orthorhombic TaNbAs2 [Imm2, no. 44], neutral V_Nb, under -2.4% of biaxial strain in the (001) plane ({001} on the underlying tetragonal axes), 36-atom cell
functional: HSEsol
remark: doubtful: the moment doesn't fit the electron count, so bands are partly filled on this k-mesh
calculated gap between filled and empty levels: 0.000 eV
net spin moment of the cell: 1.457 μB
largest spin moment on one atom: 0.156 μB

La2Bi4O9 [P-3c1]
functional: r²SCAN
field gradient Vzz (La): 12.3 ×10²¹ V/m²
field gradient's asymmetry (La): 0.00
quadrupole coupling size (La): 61.2 MHz
highest NQR line (La): 13.1 MHz

orthorhombic Cs2LiAsO4 [Cmc21, no. 36], at 300 K
functional: r²SCAN
median free path (heat carriers): 11 nm
median speed (heat carriers): 1.6 km/s
median lifetime (heat carriers): 6.1 ps

tetragonal Mg3Zn2Se5 [I-4m2, no. 119], +2% uniaxial strain along [110]
functional: r²SCAN
calculated smallest direct gap: 2.494 eV

orthorhombic La2O2(CO3) [Ama2, no. 40], n-type carriers
functional: r2SCAN + SOC
Seebeck coefficient at 300 K (doping 1e+18 per cm³): -608 μV/K
Seebeck coefficient at 300 K (doping 1e+19 per cm³): -410 μV/K
Seebeck coefficient at 300 K (doping 1e+20 per cm³): -220 μV/K
Seebeck coefficient at 300 K (doping 1e+21 per cm³): -70 μV/K

monoclinic AuSbS [C2/m, no. 12]
functional: r²SCAN
formation energy: -0.11 eV/atom

rhombohedral RbBS2 [R-3c, no. 167]
functional: r²SCAN
volume: 27.6 Å³/atom
experiment: volume = 26.48 Å³/atom (diffraction)

trigonal Y3AsP2 [P-3m1, no. 164]
functional: HSE06
calculated band gap: 0.00 eV

monoclinic CoCu2Al(010) surface [C2/m, no. 12], 8.1 Å film
functional: PET-OMat-S (machine-learned potential)
surface energy: 1.92 J/m2

cubic NbMnFeGe [F-43m, no. 216]
functional: r²SCAN
reflectance (450 nm): 51 %
reflectance (550 nm): 47 %
reflectance (633 nm): 51 %
reflectance (650 nm): 52 %

half-Heusler DyPtSb(311) surface, top layer half a plane of Pt, then Sb, from the bulk band edges
functional: r²SCAN
remark: 4f levels left out
surface electron affinity: 3.89 eV

monoclinic HgSn2Bi2 [C2/m, no. 12]
functional: HSE06
calculated band gap with spin-orbit coupling: 0.00 eV

rhombohedral Sc8P3Te3Se [R-3m, no. 166]
functional: r²SCAN
nearest neighbours (Sc–P): 2.60 Å
nearest neighbours (Sc–Se): 2.74 Å
nearest neighbours (Sc–Te): 2.95 Å

CaBr2·6H2O [P321]
functional: r2SCAN+rVV10 shifted to the HSE06 gap
refractive index at 589 nm (across c): 1.65
refractive index at 589 nm (along c): 1.60

orthorhombic OsPt5 [Cmmm, no. 65]
functional: PBEsol
lowest optical phonon at the zone centre (negative if imaginary): 98.92 cm⁻¹

monoclinic Bi6HfO8(PO4)2 [C2, no. 5], Fe_Hf
functional: r2SCAN with HSE06 band edges
remark: further charges may be stable
zero phonon line (electron capture at charge 0): 2.70 eV
relaxation energy (electron capture at charge 0): 1.10 eV
mean phonon energy (electron capture at charge 0): 75 meV
lower bound on the Huang Rhys factor (electron capture at charge 0): 14.7
classical barrier to nonradiative capture (electron capture at charge 0): 0.58 eV
emission peak if radiative (electron capture at charge 0): 1.60 eV

Hf3ZrO8 [I-42m]
functional: r2SCAN + SOC
r2SCAN gap with the coupling: 5.04 eV

rhombohedral Zn3In2Se6 [R3, no. 146]
functional: r2SCAN and r2SCAN+rVV10
electronic permittivity: 6.70
ionic permittivity: 3.48
refractive index: 2.59
birefringence: 0.002
reflectance below the gap: 0.196
electronic polarisability: 43.4 Å³ per formula unit

hexagonal PdPtNi6 [P-6m2, no. 187], 1 + 1 superlattice
functional: r²SCAN
magnetic moment: 0.69 μB/atom

hexagonal Sm3MnAlS7 [P63, no. 173]
functional: r2SCAN and HSE06
remark: signs depend on the cell's orientation
piezoelectric strain coefficient (d14): -0.5 pC/N
piezoelectric strain coefficient (d15): 1.0 pC/N
piezoelectric strain coefficient (d31): 8.2 pC/N
piezoelectric strain coefficient (d33): -25.5 pC/N

tetragonal Ni9CuSb2 [P4/mmm, no. 123]
functional: r²SCAN
field gradient Vzz (Cu): 1.20 ×10²¹ V/m²
field gradient's asymmetry (Cu): 0.00
quadrupole coupling size (Cu): 6.38 MHz
highest NQR line (Cu): 3.19 MHz
field gradient Vzz (Sb): 1.64 ×10²¹ V/m²
field gradient's asymmetry (Sb): 0.00

orthorhombic ZnSeO3 [Pnma, no. 62]
functional: r²SCAN
energy above hull: 44 meV/atom
cohesive energy: 3.65 eV/atom
density: 5.57 g/cm³
experiment: ZnSeO3 (orthorhombic): density = 4.75 g/cm³ (calculated from X-ray cell)

CTe2 [Pbcn], -0.8% biaxial strain in the (001) plane
functional: TASK
calculated smallest direct gap: 1.556 eV

monoclinic Sn4Se3S(102) surface [Pm, no. 6], top layer S, then Se, from the bulk band edges
functional: r2SCAN+rVV10
surface electron affinity: 4.31 eV